First-principles data

tetragonal IrCuIn₂ (P4/mmm, No. 123)
functional: WC
electronic DOS in a window of about ±0.2 eV centered on the Fermi energy: 0.535 states/eV per atom
Fermi-surface average of vF: 4.371 10⁵ m/s

BaBi3 (Pm-3m)
functional: DFT-LDA
remark: doubtful
electronic DOS in a window of about ±0.2 eV centered on the Fermi energy: 0.544 states/eV per atom
Fermi-surface average of vF: 8.361 10⁵ m/s

InBSb2 (P-4m2), +2% biaxial strain in the (100) plane
functional: PBE+D4
electronic DOS in a window of about ±0.2 eV centered on the Fermi energy: 0.187 states/eV per atom
Fermi-surface average of vF: 4.903 10⁵ m/s
elastic strain energy: 6.699 meV per atom
average in-plane normal stress (+ tensile, − compressive): 1.834 GPa

orthorhombic MoAg₂ (Immm, No. 71), at the lattice parameters of MoPt₂
functional: r²SCAN
electronic DOS in a window of about ±0.2 eV centered on the Fermi energy: 0.689 states/eV per atom
Fermi-surface average of vF: 3.867 10⁵ m/s
spin polarization near the Fermi level: 39.20 %
largest atomic spin magnetic moment: 0.846 Bohr magnetons

LaCu2 (P6/mmm)
functional: GGA-PBEsol
electronic DOS in a window of about ±0.2 eV centered on the Fermi energy: 0.606 states/eV per atom
Fermi-surface average of vF: 5.452 10⁵ m/s
G_Hill: 20.15 GPa
isotropic Young's modulus in the Voigt–Reuss–Hill (VRH) scheme: 55.54 GPa
elastic tensor component C11: 118.4 GPa
elastic tensor component C12: 86.81 GPa

PtIn2 (Fm-3m)
functional: GGA-PBEsol
electronic DOS in a window of about ±0.2 eV centered on the Fermi energy: 0.376 states/eV per atom
Fermi-surface average of vF: 11.42 10⁵ m/s
orientationally averaged unscreened plasma frequency: 7.815 eV
directionally averaged resistivity–mean free path product: 9.457 10⁻¹⁶ Ω m²

nickeline (nickel arsenide), ε_[0001] = +1.5%, uniaxial
functional: GGA-PBEsol
electronic DOS in a window of about ±0.2 eV centered on the Fermi energy: 0.532 states/eV per atom
Fermi-surface average of vF: 5.965 10⁵ m/s
orientationally averaged unscreened plasma frequency: 6.590 eV
ωp (basal plane): 6.545 eV
unscreened plasma frequency along c: 6.678 eV
directionally averaged resistivity–mean free path product: 8.182 10⁻¹⁶ Ω m²

hexagonal Au₂AgSn (P6̄m2, No. 187)
functional: r²SCAN
electronic DOS in a window of about ±0.2 eV centered on the Fermi energy: 0.455 states/eV per atom
Fermi-surface average of vF: 8.434 10⁵ m/s

TiTaC2 (R-3m)
functional: WC+SOC
electronic DOS in a window of about ±0.2 eV centered on the Fermi energy: 0.298 states/eV per atom
Fermi-surface average of vF: 6.688 10⁵ m/s

Y2C (R-3m), +1.5% uniaxial strain along [0001]
functional: GGA-PBE
electronic DOS in a window of about ±0.2 eV centered on the Fermi energy: 0.914 states/eV per atom
Fermi-surface average of vF: 2.252 10⁵ m/s
elastic strain energy: 1.490 meV per atom
stress along the uniaxial loading direction (positive for tension): 1.378 GPa

bcc molybdenum, pressure: 10 GPa
functional: DFT-LDA
electronic DOS in a window of about ±0.2 eV centered on the Fermi energy: 0.620 states/eV per atom
Fermi-surface average of vF: 8.324 10⁵ m/s
orientationally averaged unscreened plasma frequency: 9.447 eV
directionally averaged resistivity–mean free path product: 5.385 10⁻¹⁶ Ω m²
lab value: Mo (Im-3m): product of resistivity and mean free path 6.2 10⁻¹⁶ Ω m² (film, 295 K, by Fuchs' model, Fuchs-Sondheimer fit of resistivity against thickness); Mo (Im-3m) at ambient pressure: plasma energy 7.5 eV

Hf2Al (I4/mcm)
functional: r²SCAN
electronic DOS in a window of about ±0.2 eV centered on the Fermi energy: 0.897 states/eV per atom

Ba2N (R-3m), -2.4% biaxial strain in the (0001) plane
functional: GGA-PBEsol
electronic DOS in a window of about ±0.2 eV centered on the Fermi energy: 0.676 states/eV per atom
Fermi-surface average of vF: 2.872 10⁵ m/s
orientationally averaged unscreened plasma frequency: 2.420 eV
ωp (basal plane): 2.864 eV
unscreened plasma frequency along c: 1.078 eV
directionally averaged resistivity–mean free path product: 25.46 10⁻¹⁶ Ω m²

rock-salt titanium monocarbide (Fm3̄m, No. 225)
functional: GGA-PBE
electronic DOS in a window of about ±0.2 eV centered on the Fermi energy: 0.150 states/eV per atom
Fermi-surface average of vF: 5.697 10⁵ m/s

NbRuGa2 (I-4m2), on the lattice of NbRuAl2
functional: GGA-PBE
electronic DOS in a window of about ±0.2 eV centered on the Fermi energy: 0.559 states/eV per atom
Fermi-surface average of vF: 3.623 10⁵ m/s

CuRu3 (P4/mmm)
functional: r²SCAN
electronic DOS in a window of about ±0.2 eV centered on the Fermi energy: 1.201 states/eV per atom
Fermi-surface average of vF: 4.075 10⁵ m/s

monoclinic Hf₂ZrTiN₄ (C2/m, No. 12)
functional: r2SCAN+D3(BJ)
electronic DOS in a window of about ±0.2 eV centered on the Fermi energy: 0.361 states/eV per atom

PtTe, sheet, two layers, turned 180°, Te over Te
functional: WC
electronic DOS in a window of about ±0.2 eV centered on the Fermi energy: 0.472 states/eV per atom

SrZn5 (P6/mmm), on the lattice of LaZn5
functional: PBEsol+D3(BJ)
electronic DOS in a window of about ±0.2 eV centered on the Fermi energy: 0.344 states/eV per atom

breithauptite (nickel antimonide) (P6₃/mmc, No. 194), pressure: 20 GPa
functional: DFT-LDA
electronic DOS in a window of about ±0.2 eV centered on the Fermi energy: 0.402 states/eV per atom
Fermi-surface average of vF: 7.078 10⁵ m/s

Ti2NbMoN4 (Cmmm)
functional: r2SCAN+D3(BJ)-ATM+SOC
electronic DOS in a window of about ±0.2 eV centered on the Fermi energy: 0.470 states/eV per atom

D022 titanium trialuminide
functional: rev-vdW-DF2
electronic DOS in a window of about ±0.2 eV centered on the Fermi energy: 0.446 states/eV per atom
Fermi-surface average of vF: 4.546 10⁵ m/s

rhombohedral ordered AlP₀.₅Sb₀.₅ (R3m, No. 160), at the lattice parameters of Al₂PAs
functional: r2SCAN+D4
electronic DOS in a window of about ±0.2 eV centered on the Fermi energy: 0.049 states/eV per atom

Cu (Fm-3m)
functional: SCAN
electronic DOS in a window of about ±0.2 eV centered on the Fermi energy: 0.283 states/eV per atom
Fermi-surface average of vF: 11.47 10⁵ m/s